Calculated properties

crystal, symmetry, measured, theory, result
SnCa, #63, "a = 4.81, b = 11.54, c = 4.35 Å (base-centered orthorhombic Cmcm, single crystal, single-crystal X-ray diffraction, on the paper's own axes)", PBEsol, crystallographic density D_x 4.494 g/cm^3; mean NN distance 3.062 Å; lattice parameter along the a axis 4.740 Å; cell parameter along the b axis 11.44 Å; c-axis lattice parameter 4.327 Å; avg. NN distance at the Ca site (15 neighbors) 3.731 Å
NiB4, Pnnm, -, r2SCAN, crystallographic density D_x 4.57 g/cm^3; E_coh per atom 5.82 eV atom⁻¹; DOS at the Fermi level 0.284 per eV per atom